When ScSb (Fm-3m) is measured, the bulk modulus is 58 GPa. With PBEsol, we obtain for rocksalt scandium antimonide (space group Fm-3m, No. 225) a B0 of 72 GPa.
With HSE06@PBE, we obtain for boron arsenate (space group I-4, No. 82) (with the lattice vectors of BPO₄) a calculated smallest direct gap of 6.838 eV.
Calculations on CsTlSn2Te6 (space group P1) (temperature: 200) with r2SCAN yield a c-axis lattice thermal conductivity at 200 K from the Boltzmann transport equation with r2SCAN of 0.24 W m⁻¹ K⁻¹.
Calculations on tribarium tungstate (space group Fm-3m, No. 225) with r2SCAN yield a density ρ of 6.62 g cm⁻³, an E_hull (compound itself excluded from the hull) of 106 meV atom⁻¹ and a cohesive energy Ec of 5.95 eV per atom.
With r2SCAN, we obtain for Al₃CoTiW (space group Amm2, No. 38) a density of states N(E) averaged over approximately EF ± 0.2 eV of 0.536 states/eV per atom, a spin polarization P close to the Fermi level of -18.29 % and a largest single-site spin moment (m_max) of 1.348 μB.
With HSE06+D3, we obtain for NaSnP (space group R3m) a calculated direct band gap of 2.19 eV and a density ρ of 3.94 g cm⁻³.
Calculations on YTh5C4 (space group P-3m1) (no spin) with r2SCAN yield a volume of 23 Å³/atom.
In the lab, MoP (P-6m2) shows a volume of 14.35 Å³/atom (diffraction). Calculations on WC-type molybdenum phosphide with r2SCAN yield a volume of 14 Å³/atom.